Computed values

| Compound | Symmetry | Case | measured | Functional | Remark | Result |
|---|---|---|---|---|---|---|
| Ru₂GaGe | P4/mmm, No. 123 | - | - | r2SCAN | - | density 10.58 g/cc; energy relative to the most stable decomposition products 2 meV atom⁻¹; atomisation energy per atom 5.12 eV/atom; N(EF) 0.50 per eV per atom |
| SnSe with 10% SnS, doped with 10^18.55 cm⁻³ Li, grown at 400 °C with anion share 0.85 | - | - | - | r²SCAN | - | log₁₀(p/cm⁻³) 19.62 |
| hexagonal WO₃ | P6/mmm, No. 191 | - | volume = 14.99 Å³/atom (diffraction) | r2SCAN | - | V/N 14.9 Å3/atom |
| L21 YAu₂In | - | - | volume = 20.58 Å³/atom (diffraction) | LDA | - | V/N 19.7 Å3/atom |
| NaCrSe₂ | R-3m, No. 166 | - | - | r2SCAN | - | calculated energy gap 1.08 eV |
| D024 ZrPd₃ | - | - | - | r2SCAN | - | total magnetic moment per atom 0.00 μB/atom |
| Ni₂PdF₆ | P4₂/mnm, No. 136 | - | - | HSE06 | - | calculated energy gap 3.87 eV |
| ThGeSe | I4/mmm, No. 139 | - | - | isotropic Eliashberg theory in PBEsol | - | isotropic Eliashberg Tc 0.1 K |
| CsCu3Si4O12 | C2/m | - | - | r2SCAN | the magnetic order is undecided | total magnetic moment per atom 0.20 μB/atom |
| CdZnSiS4 | I-4 | ion: Mn2+, site: Zn | - | a hybrid's calculation of manganese's light (HSE06 ΔSCF on r²SCAN+U's structure, scaled to measurement) | - | Eem(Mn²⁺) 1.90 eV |
| V | Im-3m, No. 229 | - | - | PBE | - | density of states within about 0.4 eV of the Fermi energy 1.571 states/eV per atom |
| Sc₅Pt₃C | P6₃/mcm, No. 193 | - | - | r2SCAN | - | ΔEf -1.06 eV/atom |